Computed values

Q: What does PET-OMAD-S (machine-learned potential) give for Ir₃Ge (I4/mcm, tetragonal)?
A: The lowest optical phonon at the zone centre (negative if imaginary) is 75.14 cm⁻¹, the mean linear thermal expansion coefficient at 300 K is 7.463 10⁻⁶/K, the mean Grüneisen parameter at 300 K is 2.331, the heat capacity at constant pressure at 300 K is 96.36 J/(mol K) and the entropy at 298.15 K is 139.64 J/(mol K).

Q: What does DFT (PBEsol) give for Ga₃AlBP₅ (Imm2, orthorhombic)?
A: The lowest optical phonon at the zone centre (negative if imaginary) is 78.44 cm⁻¹, the mean linear thermal expansion coefficient at 300 K is 3.660 10⁻⁶/K, the mean Grüneisen parameter at 300 K is 0.558, the heat capacity at constant pressure at 300 K is 207.7 J/(mol K) and the entropy at 298.15 K is 232.9 J/(mol K).

Q: What does PET-OMAD-S (machine-learned potential) give for Ti₄CN₃ (Cmmm, orthorhombic)?
A: The lowest optical phonon at the zone centre (negative if imaginary) is 223.5 cm⁻¹, the mean linear thermal expansion coefficient at 300 K is 6.076 10⁻⁶/K, the mean Grüneisen parameter at 300 K is 1.651, the heat capacity at constant pressure at 300 K is 142.32 J/(mol K) and the entropy at 298.15 K is 108.48 J/(mol K).

Q: What does DFT (PBEsol) give for AlB₂N₂P (I4̄m2, tetragonal)?
A: The lowest optical phonon at the zone centre (negative if imaginary) is 277.3 cm⁻¹, the mean linear thermal expansion coefficient at 300 K is 4.200 10⁻⁶/K, the thermal expansion coefficient across the c axis at 300 K is 5.437 10⁻⁶/K, the thermal expansion coefficient along the c axis at 300 K is 1.726 10⁻⁶/K, the mean Grüneisen parameter at 300 K is 1.066 and the heat capacity at constant pressure at 300 K is 86.28 J/(mol K).

Task: estimate the r2SCAN meta-GGA result for TiO₂(B) (TiO2).
Answer: lowest optical phonon at the zone centre (negative if imaginary) 129.8 cm⁻¹, mean linear thermal expansion coefficient at 300 K 3.333 10⁻⁶/K, mean Grüneisen parameter at 300 K 0.783, heat capacity at constant pressure at 300 K 55.08 J/(mol K) and entropy at 298.15 K 49.08 J/(mol K)
Experimentally, TiO2 (phase not stated) has a linear thermal expansion coefficient of 6.8 10⁻⁶/K (ceramic, 293 K), a Grüneisen parameter of 1.72, a heat capacity of 55.06 J/(mol K) (298 K) and a standard entropy of 50.6 J/(mol K) (298 K).

Task: estimate the r2SCAN meta-GGA result for CuSi₂P₃ (Imm2, orthorhombic).
Answer: lowest optical phonon at the zone centre (negative if imaginary) 103.9 cm⁻¹, mean linear thermal expansion coefficient at 300 K 5.112 10⁻⁶/K, mean Grüneisen parameter at 300 K 0.858, heat capacity at constant pressure at 300 K 123.30 J/(mol K) and entropy at 298.15 K 127.32 J/(mol K)

Task: estimate the DFT (PBEsol) result for PtPdSi (F4̄3m, cubic).
Answer: lowest optical phonon at the zone centre (negative if imaginary) 182.5 cm⁻¹, mean linear thermal expansion coefficient at 300 K 8.384 10⁻⁶/K, mean Grüneisen parameter at 300 K 2.077, heat capacity at constant pressure at 300 K 70.26 J/(mol K) and entropy at 298.15 K 93.45 J/(mol K)

Q: What does DFT (PBEsol) give for ScYN₂ (P2/m, monoclinic)?
A: The lowest optical phonon at the zone centre (negative if imaginary) is 125.4 cm⁻¹, the mean linear thermal expansion coefficient at 300 K is 9.221 10⁻⁶/K, the mean Grüneisen parameter at 300 K is 1.970, the heat capacity at constant pressure at 300 K is 81.60 J/(mol K) and the entropy at 298.15 K is 75.84 J/(mol K).

Task: estimate the r2SCAN meta-GGA result for SrSc₂ZrO₆ (P3̄m1, trigonal).
Answer: lowest optical phonon at the zone centre (negative if imaginary) 67.92 cm⁻¹, mean linear thermal expansion coefficient at 300 K 8.134 10⁻⁶/K, heat capacity at constant pressure at 300 K 198.4 J/(mol K) and entropy at 298.15 K 205.8 J/(mol K)

Task: estimate the DFT (PBEsol) result for Pt2Al (Fm-3m).
Answer: lowest optical phonon at the zone centre (negative if imaginary) 158.7 cm⁻¹, mean linear thermal expansion coefficient at 300 K 8.152 10⁻⁶/K, mean Grüneisen parameter at 300 K 1.955, heat capacity at constant pressure at 300 K 69.78 J/(mol K) and entropy at 298.15 K 98.67 J/(mol K)

Task: estimate the PET-OMAD-S (machine-learned potential) result for ScAlO3 (P21/m).
Answer: lowest optical phonon at the zone centre (negative if imaginary) 123.7 cm⁻¹, mean linear thermal expansion coefficient at 300 K 4.851 10⁻⁶/K, mean Grüneisen parameter at 300 K 0.881, heat capacity at constant pressure at 300 K 88.65 J/(mol K) and entropy at 298.15 K 72.80 J/(mol K)
In the lab, ScAlO3 (Pnma) shows a linear thermal expansion coefficient of 9 10⁻⁶/K (283 to 1373 K, high-temperature X-ray powder diffraction).

Task: estimate the PET-OMAD-S (machine-learned potential) result for PbSnSSe (Pmm2, orthorhombic).
Answer: lowest optical phonon at the zone centre (negative if imaginary) 35.64 cm⁻¹, mean linear thermal expansion coefficient at 300 K 15.69 10⁻⁶/K, mean Grüneisen parameter at 300 K 1.280, heat capacity at constant pressure at 300 K 99.12 J/(mol K) and entropy at 298.15 K 186.96 J/(mol K)

Task: estimate the PET-OMAD-S (machine-learned potential) result for ordered CaS₀.₂Se₀.₈ (Immm, orthorhombic).
Answer: lowest optical phonon at the zone centre (negative if imaginary) 76.18 cm⁻¹, mean linear thermal expansion coefficient at 300 K 15.52 10⁻⁶/K, mean Grüneisen parameter at 300 K 1.491, heat capacity at constant pressure at 300 K 48.36 J/(mol K) and entropy at 298.15 K 68.48 J/(mol K)

Q: What does DFT (PBEsol) give for ScZrNi2 (Fm-3m)?
A: The lowest optical phonon at the zone centre (negative if imaginary) is 69.32 cm⁻¹, the mean linear thermal expansion coefficient at 300 K is 14.48 10⁻⁶/K, the mean Grüneisen parameter at 300 K is 2.246, the heat capacity at constant pressure at 300 K is 101.00 J/(mol K) and the entropy at 298.15 K is 159.28 J/(mol K).

Task: estimate the PET-OMAD-S (machine-learned potential) result for Nb₂TiMo (F4̄3m, cubic).
Answer: lowest optical phonon at the zone centre (negative if imaginary) 131.7 cm⁻¹, mean linear thermal expansion coefficient at 300 K 8.360 10⁻⁶/K, mean Grüneisen parameter at 300 K 1.616, heat capacity at constant pressure at 300 K 95.96 J/(mol K) and entropy at 298.15 K 137.16 J/(mol K)

Task: estimate the r2SCAN meta-GGA result for GaAl₅Sb₆ (C222, orthorhombic).
Answer: lowest optical phonon at the zone centre (negative if imaginary) 61.23 cm⁻¹, mean linear thermal expansion coefficient at 300 K 4.855 10⁻⁶/K, mean Grüneisen parameter at 300 K 0.628, heat capacity at constant pressure at 300 K 275.3 J/(mol K) and entropy at 298.15 K 396.2 J/(mol K)